Simulation summary

Crystal & Symmetry & Case & Theory & Theoretical band gap [eV] & expt. \\
\hline
Lu2ReB6 & Pbam & - & DFT (r2SCAN) & 0.00 & - \\
Ca1 Y3 & - & thin (0001)-oriented layer, ~11 Å slab cut parallel to the {0001} planes of the hexagonal parent structure & SG4 & 0.00 & - \\
monoclinic C$_{7}$H$_{5}$FO$_{2}$ & P2$_{1}$/c & - & hybrid DFT (HSE06) & 4.37 & - \\
orthorhombic La2 S5 Sn1 & Pbam & - & hybrid DFT (HSE06) & 0.58 & - \\
monoclinic Am2 Nb1 O6 Sc1 & P2$_{1}$/c & - & hybrid DFT (HSE06) & 0.87 & - \\
orthorhombic Bi3 Cu1 O6 & Cmc2$_{1}$ & - & hybrid DFT (HSE06) & 0.00 & - \\
orthorhombic Mo1 S4 Zr1 & Pmmn & +3.6% strain applied along the [100] axis & HSE06+D3(BJ) & 0.00 & - \\
monoclinic Ba2 Ge1 O1 Zn1 & P2$_{1}$/m & - & hybrid DFT (HSE06) & 0.61 & - \\
monoclinic F1 O1 V1 & P2$_{1}$/c & - & hybrid DFT (HSE06) & 2.42 & - \\
Mg2In3AlO8 & R-3m & on the lattice of Cd2In3AlO8 & hybrid DFT (HSE06) & 3.29 & - \\
monoclinic Li3 Pa1 S4 & P2/c & - & hybrid DFT (HSE06) & 2.75 & - \\
rhombohedral B1 S2 Tl1 & R$\bar{3}$c & - & r2SCAN+rVV10 & 2.11 & - \\
monoclinic Cs1 La1 Se3 Sn1 & P2$_{1}$/m & - & hybrid DFT (HSE06) & 1.51 & - \\
ZrSe2 & R-3m & -1.5% biaxial strain in the (0001) plane & HSE06+D3 & 0.73 & unstrained ZrSe2 (P-3m1): band gap = 1.18 eV \\
LaPdGa2Si & Imm2 & (100) surface, 6.3 Å film & r2SCAN+SOC & 0.00 & - \\
orthorhombic ordered Cd$_{0.4}$Zn$_{0.6}$Se & Imm2 & - & r2SCAN+rVV10 & 1.39 & - \\
orthorhombic Co2 Cs2 Mo3 O12 & P2$_{1}$2$_{1}$2$_{1}$ & - & r2SCAN+U & 3.24 & - \\
trigonal Cl6 Mo1 Na1 Tl1 & P$\bar{3}$1c & - & hybrid DFT (HSE06) & 1.39 & - \\
orthorhombic In3 Pd5 & Cmmm & - & DFT (r2SCAN) & 0.00 & - \\
AgCuSc2Se4 & I-42m & -0.75% uniaxial strain along [001] & HLE17 & 1.67 & - \\
orthorhombic Co2 Sb2 Sc1 V1 & Pmn2$_{1}$ & - & DFT (r2SCAN) & 0.76 & - \\
orthorhombic Mo1 Nb1 Ta14 & Cmmm & - & DFT (r2SCAN) & 0.00 & - \\
SrNiAuGa2 & P4/nmm & - & DFT (r2SCAN) & 0.00 & - \\
stannite Cu$_{2}$ZnSnS$_{4}$ & - & - & hybrid DFT (HSE06) & 1.32 & - \\
La7PCl12 & R-3 & - & hybrid DFT (HSE06) & 0.26 & - \\
TaNO & C2/m & -4.5% uniaxial strain along [001] & HISS+SOC & 4.06 & unstrained TaNO (C2/m): optical gap = 2.15 eV (roughly, at an unstated temperature) \\
Ga2AlN2Sb & P63mc & - & MVS & 0.00 & - \\
Rb3LaCe2Te6 & C2/m & - & r2SCAN+rVV10 & 1.06 & - \\
tetradymite-type Bi2Te2Se & R-3m & +5.4% shear strain between [11-20] and [1-100] & HSE06+D3(BJ) & 0.22 & unstrained Bi2Te2Se (kawazulite, rhombohedral tetradymite-type, R-3m): band gap = 0.3 eV (single crystal, 295 K, infrared reflectance with Kramers-Kronig analysis) \\
rhombohedral B1 O2 Rb1 & R$\bar{3}$c & - & hybrid DFT (HSE06) & 5.72 & - \\
monoclinic Ir3 Mg1 Nb2 Sb3 & Cc & - & DFT (r2SCAN) & 0.79 & - \\
hexagonal Cd1 Cs5 F15 Ni4 & P6$_{3}$/mmc & - & hybrid DFT (HSE06) & 5.96 & - \\